Computed values

- rhombohedral Cs2LiNp3O12 (R-3m): DFT (r2SCAN) B/G ratio 1.82, longitudinal sound velocity 3.65 km s⁻¹, transverse sound velocity 2.05 km s⁻¹, average sound velocity 2.29 km s⁻¹, ΘD 262 K, amorphous limit of the lattice thermal conductivity 0.64 W m-1 K-1
- Zr3Co2Ir (Cmmm): DFT (r2SCAN) (remark: metallic, and in good metals electrons carry most of the heat) B/G ratio 2.43, longitudinal sound velocity 5.06 km s⁻¹, transverse sound velocity 2.61 km s⁻¹, average sound velocity 2.92 km s⁻¹, ΘD 338 K, amorphous limit of the lattice thermal conductivity 0.86 W m-1 K-1
- BaFeGa3 (Pm-3m): DFT (r2SCAN) (remark: metallic, and in good metals electrons carry most of the heat) B/G ratio 1.40, longitudinal sound velocity 4.39 km s⁻¹, transverse sound velocity 2.66 km s⁻¹, average sound velocity 2.94 km s⁻¹, ΘD 316 K, amorphous limit of the lattice thermal conductivity 0.70 W m-1 K-1
- cubic Co2HfGe (Fm-3m): DFT (r2SCAN) (remark: metallic, and in good metals electrons carry most of the heat) B/G ratio 2.33, longitudinal sound velocity 5.12 km s⁻¹, transverse sound velocity 2.67 km s⁻¹, average sound velocity 2.99 km s⁻¹, ΘD 374 K, amorphous limit of the lattice thermal conductivity 1.0 W m-1 K-1
- KHoS2 (R-3m): r2SCAN+rVV10 B/G ratio 1.53, longitudinal sound velocity 4.64 km s⁻¹, transverse sound velocity 2.74 km s⁻¹, average sound velocity 3.04 km s⁻¹, ΘD 309 K, amorphous limit of the lattice thermal conductivity 0.66 W m-1 K-1
- orthorhombic Ca4Cu3Au (Pmm2): DFT (r2SCAN) (remark: metallic, and in good metals electrons carry most of the heat) B/G ratio 2.09, longitudinal sound velocity 3.87 km s⁻¹, transverse sound velocity 2.09 km s⁻¹, average sound velocity 2.33 km s⁻¹, ΘD 241 K, amorphous limit of the lattice thermal conductivity 0.54 W m-1 K-1
- LuCuO2 (R-3m): DFT (r2SCAN) B/G ratio 3.40, longitudinal sound velocity 4.94 km s⁻¹, transverse sound velocity 2.27 km s⁻¹, average sound velocity 2.56 km s⁻¹, ΘD 313 K, amorphous limit of the lattice thermal conductivity 0.89 W m-1 K-1
- C9H4OF4 (P1): r2SCAN+rVV10 B/G ratio 2.33, longitudinal sound velocity 3.56 km s⁻¹, transverse sound velocity 1.86 km s⁻¹, average sound velocity 2.08 km s⁻¹, ΘD 285 K, amorphous limit of the lattice thermal conductivity 0.86 W m-1 K-1
- monoclinic C14H8Mn2N2O10 (P2_1/c): r2SCAN+rVV10 B/G ratio 1.82, longitudinal sound velocity 4.67 km s⁻¹, transverse sound velocity 2.63 km s⁻¹, average sound velocity 2.92 km s⁻¹, ΘD 400 K, amorphous limit of the lattice thermal conductivity 1.2 W m-1 K-1
- orthorhombic BiSbSe3 (Pnma): r2SCAN+rVV10 B/G ratio 2.82, longitudinal sound velocity 2.62 km s⁻¹, transverse sound velocity 1.29 km s⁻¹, average sound velocity 1.45 km s⁻¹, ΘD 139 K, amorphous limit of the lattice thermal conductivity 0.30 W m-1 K-1
- triclinic Ni2FeGeO6 (P1): r2SCAN+U B/G ratio 2.28, longitudinal sound velocity 7.57 km s⁻¹, transverse sound velocity 3.99 km s⁻¹, average sound velocity 4.46 km s⁻¹, ΘD 624 K, amorphous limit of the lattice thermal conductivity 1.9 W m-1 K-1
- monoclinic Hf2Mn3Si (C2/m): DFT (r2SCAN) (remark: metallic, and in good metals electrons carry most of the heat) B/G ratio 1.06, longitudinal sound velocity 4.97 km s⁻¹, transverse sound velocity 3.22 km s⁻¹, average sound velocity 3.53 km s⁻¹, ΘD 425 K, amorphous limit of the lattice thermal conductivity 1.0 W m-1 K-1
- trigonal CsK2Yb(PO4)2 (P-3m1): DFT (r2SCAN) B/G ratio 1.74, longitudinal sound velocity 5.04 km s⁻¹, transverse sound velocity 2.87 km s⁻¹, average sound velocity 3.19 km s⁻¹, ΘD 381 K, amorphous limit of the lattice thermal conductivity 0.96 W m-1 K-1
- monoclinic GeVO2 (C2/m): r2SCAN+U (remark: metallic, and in good metals electrons carry most of the heat) B/G ratio 2.11, longitudinal sound velocity 6.36 km s⁻¹, transverse sound velocity 3.43 km s⁻¹, average sound velocity 3.83 km s⁻¹, ΘD 496 K, amorphous limit of the lattice thermal conductivity 1.4 W m-1 K-1
- monoclinic Sn3(PO4)2 (P2_1/c): DFT (r2SCAN) B/G ratio 1.30, longitudinal sound velocity 2.80 km s⁻¹, transverse sound velocity 1.72 km s⁻¹, average sound velocity 1.90 km s⁻¹, ΘD 219 K, amorphous limit of the lattice thermal conductivity 0.52 W m-1 K-1
- β-BiTaO4: DFT (r2SCAN) B/G ratio 1.74, longitudinal sound velocity 4.42 km s⁻¹, transverse sound velocity 2.52 km s⁻¹, average sound velocity 2.80 km s⁻¹, ΘD 349 K, amorphous limit of the lattice thermal conductivity 0.92 W m-1 K-1
- monoclinic LaCrAl11 (C2/m): DFT (r2SCAN) (remark: metallic, and in good metals electrons carry most of the heat) B/G ratio 1.74, longitudinal sound velocity 6.41 km s⁻¹, transverse sound velocity 3.66 km s⁻¹, average sound velocity 4.07 km s⁻¹, ΘD 468 K, amorphous limit of the lattice thermal conductivity 1.1 W m-1 K-1
- tetragonal Ti5Fe4Ru (P4/mmm): DFT (r2SCAN) (remark: metallic, and in good metals electrons carry most of the heat) B/G ratio 1.82, longitudinal sound velocity 7.13 km s⁻¹, transverse sound velocity 4.01 km s⁻¹, average sound velocity 4.47 km s⁻¹, ΘD 565 K, amorphous limit of the lattice thermal conductivity 1.5 W m-1 K-1
- tetragonal V5Ga3 (I-4m2): DFT (r2SCAN) (remark: metallic, and in good metals electrons carry most of the heat) B/G ratio 2.67, longitudinal sound velocity 6.03 km s⁻¹, transverse sound velocity 3.01 km s⁻¹, average sound velocity 3.38 km s⁻¹, ΘD 422 K, amorphous limit of the lattice thermal conductivity 1.2 W m-1 K-1
- tetragonal BaRhBi3 (I4mm): r2SCAN+rVV10 (remark: metallic, and in good metals electrons carry most of the heat) B/G ratio 4.12, longitudinal sound velocity 2.92 km s⁻¹, transverse sound velocity 1.25 km s⁻¹, average sound velocity 1.41 km s⁻¹, ΘD 136 K, amorphous limit of the lattice thermal conductivity 0.31 W m-1 K-1
- hexagonal Sc4InC2Bi (P-6m2): DFT (r2SCAN) (remark: metallic, and in good metals electrons carry most of the heat) B/G ratio 1.61, longitudinal sound velocity 5.41 km s⁻¹, transverse sound velocity 3.16 km s⁻¹, average sound velocity 3.50 km s⁻¹, ΘD 393 K, amorphous limit of the lattice thermal conductivity 0.93 W m-1 K-1
- tetragonal Sc3FeRh4 (P4/mmm): DFT (r2SCAN) (remark: metallic, and in good metals electrons carry most of the heat) B/G ratio 2.33, longitudinal sound velocity 5.61 km s⁻¹, transverse sound velocity 2.93 km s⁻¹, average sound velocity 3.28 km s⁻¹, ΘD 389 K, amorphous limit of the lattice thermal conductivity 1.0 W m-1 K-1
- Cu2InS3 (Fdd2): DFT (r2SCAN) (remark: metallic, and in good metals electrons carry most of the heat) B/G ratio 3.03, longitudinal sound velocity 4.88 km s⁻¹, transverse sound velocity 2.34 km s⁻¹, average sound velocity 2.63 km s⁻¹, ΘD 289 K, amorphous limit of the lattice thermal conductivity 0.73 W m-1 K-1
- orthorhombic MgAuIn2 (Cmcm): DFT (r2SCAN) (remark: metallic, and in good metals electrons carry most of the heat) B/G ratio 3.43, longitudinal sound velocity 3.38 km s⁻¹, transverse sound velocity 1.55 km s⁻¹, average sound velocity 1.75 km s⁻¹, ΘD 186 K, amorphous limit of the lattice thermal conductivity 0.46 W m-1 K-1
- tetragonal NiPt5 (P4/mmm): DFT (r2SCAN) (remark: metallic, and in good metals electrons carry most of the heat) B/G ratio 3.17, longitudinal sound velocity 4.30 km s⁻¹, transverse sound velocity 2.03 km s⁻¹, average sound velocity 2.28 km s⁻¹, ΘD 278 K, amorphous limit of the lattice thermal conductivity 0.78 W m-1 K-1
- tetragonal Ba2AlWO6 (I4/mmm): r2SCAN+U B/G ratio 1.93, longitudinal sound velocity 6.21 km s⁻¹, transverse sound velocity 3.44 km s⁻¹, average sound velocity 3.83 km s⁻¹, ΘD 490 K, amorphous limit of the lattice thermal conductivity 1.3 W m-1 K-1
- CsFe2Se3 (Cmcm): r2SCAN+rVV10 B/G ratio 1.63, longitudinal sound velocity 2.77 km s⁻¹, transverse sound velocity 1.61 km s⁻¹, average sound velocity 1.79 km s⁻¹, ΘD 176 K, amorphous limit of the lattice thermal conductivity 0.37 W m-1 K-1 [measured: Debye temperature = 164 K (single crystal, calorimetric, T^3 term of the low-temperature specific heat)]
- rhombohedral Dy5Co2B6 (R-3m): DFT (r2SCAN) (remark: metallic, and in good metals electrons carry most of the heat) B/G ratio 1.37, longitudinal sound velocity 4.94 km s⁻¹, transverse sound velocity 3.01 km s⁻¹, average sound velocity 3.32 km s⁻¹, ΘD 402 K, amorphous limit of the lattice thermal conductivity 1.0 W m-1 K-1
- tetragonal CrRh6Pt (P4/mmm): DFT (r2SCAN) (remark: metallic, and in good metals electrons carry most of the heat) B/G ratio 1.72, longitudinal sound velocity 5.85 km s⁻¹, transverse sound velocity 3.35 km s⁻¹, average sound velocity 3.72 km s⁻¹, ΘD 461 K, amorphous limit of the lattice thermal conductivity 1.2 W m-1 K-1
- monoclinic Sr2P2S6 (P2_1/c): DFT (r2SCAN) B/G ratio 1.91, longitudinal sound velocity 4.30 km s⁻¹, transverse sound velocity 2.38 km s⁻¹, average sound velocity 2.66 km s⁻¹, ΘD 273 K, amorphous limit of the lattice thermal conductivity 0.60 W m-1 K-1
- triclinic SrCaYBiO6 (P-1): DFT (r2SCAN) B/G ratio 1.92, longitudinal sound velocity 6.08 km s⁻¹, transverse sound velocity 3.37 km s⁻¹, average sound velocity 3.75 km s⁻¹, ΘD 460 K, amorphous limit of the lattice thermal conductivity 1.2 W m-1 K-1
- monoclinic SrTiGeO5 (C2/c): DFT (r2SCAN) B/G ratio 2.56, longitudinal sound velocity 6.40 km s⁻¹, transverse sound velocity 3.24 km s⁻¹, average sound velocity 3.63 km s⁻¹, ΘD 463 K, amorphous limit of the lattice thermal conductivity 1.3 W m-1 K-1